The measured atomic electron affinity of Pr is 11 kJ/mol.

Cd has no positive atomic electron affinity: its atomic anion is unbound.

The measured atomic electron affinity of F is 328 kJ/mol.

The measured atomic electron affinity of Os is 104 kJ/mol.